Calculations on cubic BaF₂ with r2SCAN+rVV10 yield a volume per atom of 19.4 Å^3/atom. When it is measured, the volume is 19.86 Å³/atom (diffraction).